rhombohedral La$_{6}$MoO$_{12}$ (R$\bar{3}$) was studied in r²SCAN, where its bulk-to-shear modulus ratio equals 2.43, its longitudinal sound velocity equals 5.74 km s⁻¹, its shear sound velocity equals 2.96 km s⁻¹, its Debye-averaged speed of sound equals 3.31 km s⁻¹, its Debye temp. equals 391 K and its κ$_{L}$,min equals 1.0 W/(m K).
tetragonal AlCd$_{2}$CuTe$_{4}$ (I$\bar{4}$2m) was studied in strained cells' stresses (r2SCAN+rVV10), where its longitudinal elastic constant supplied to AMSET equals 74 GPa.
Within HSE, trigonal Ba$_{3}$NiO$_{9}$Sn$_{2}$ (P$\bar{3}$m1) is found to have a largest sphere-integrated Ni moment magnitude of 0.67 μB and a largest sphere-integrated O moment magnitude of 0.10 μB.
Within r2SCAN with HSE06 band edges, a Tm dopant on an In site (Tm$_{\mathrm{In}}$) in monoclinic Cu$_{2}$In$_{2}$SSe$_{3}$ (C2) (in the growth environment that most promotes this defect) is found to have a defect formation energy at the valence band maximum (q = 0) of 1.23 eV.
Within r²SCAN, the tetragonal MoNTa(100) surface (P4/nmm) (terminated by MoNTa over MoNTa) is found to have a surface energy σ of 3.39 J m⁻².
tetragonal As$_{2}$FeLaNi (I$\bar{4}$m2) was studied in r²SCAN, where its La-5d N(E$_{F}$) per eV per La atom equals 0.56, its La-4f N(E$_{F}$) per eV per La atom equals 0.12, its Fe-3d N(E$_{F}$) per eV per Fe atom equals 0.80, its Ni-3d N(E$_{F}$) per eV per Ni atom equals 0.54, its As-4s N(E$_{F}$) per eV per As atom equals 0.023 and its As-4p N(E$_{F}$) per eV per As atom equals 0.25.
Within r2SCAN+rVV10, monoclinic Mn$_{2}$Te$_{4}$Zr (C2/m) is found to have a logarithmic volume derivative of the magnetic moment of 0.21 and a bulk modulus B of 46.1 GPa.
monoclinic P$_{2}$Te (C2/m) was studied in r2SCAN+rVV10, where its N(E$_{F}$) with SOC equals 0.34 per eV per atom.
monoclinic Ca$_{3}$Pt$_{4}$Si$_{2}$ (C2/m) was studied in r²SCAN, where its absorption cross section per unit volume of a small sphere in water from 400 to 700 nm equals 22 μm²/μm³ and its absorption cross section per unit volume of a small sphere in water from 700 to 1350 nm equals 5.1 μm²/μm³.
Sb(0001) on TiO2(100) (rutile structure) was studied in r2SCAN+rVV10, where its interface spacing equals 2.89 Å.
ZrCu2Al2 (P4/nmm) was studied in r²SCAN, where its Zr-4d N(E$_{F}$) per eV per Zr atom equals 1.24, its Cu-3d N(E$_{F}$) per eV per Cu atom equals 0.12 and its Al-3p N(E$_{F}$) per eV per Al atom equals 0.25.
Within OFR2, B2 MnPd (Pm-3m) (+1.2% biaxial strain in the (001) plane) (remark: not the ground state) is found to have a volume of 14.5 Å³ per atom. In experiments on unstrained MnPd (Pm-3m), the volume is 15.63 Å³/atom (diffraction).
rhombohedral Al$_{6}$C$_{3}$N$_{2}$ (R$\bar{3}$m) was studied in GGA-PBEsol, where its calculated E$_{LUMO}$ − E$_{HOMO}$ equals 0.000 eV.
Within optB88-vdW, orthorhombic CNTaTi$_{3}$ (Amm2) is found to have a calculated band gap E$_{g}$ of 0.00 eV.
monoclinic Ce$_{2}$CrRb$_{3}$S$_{6}$ (C2/m) was studied in r2SCAN+rVV10, where its site-projected magnetic moment of Ce equals 1.00 μB and its site-projected magnetic moment of Cr equals 2.89 μB.
orthorhombic AsMgPSi (I2$_{1}$2$_{1}$2$_{1}$) (temperature: 600 K) was studied in r²SCAN, where its cubic anharmonicity of the forces at classical thermal amplitudes as a percentage of the harmonic term equals 24, its percentage contribution of four-phonon processes to the scattering of heat-carrying phonons equals 14 and its percentage of κ$_{lat}$ carried by phonon coherences equals 2.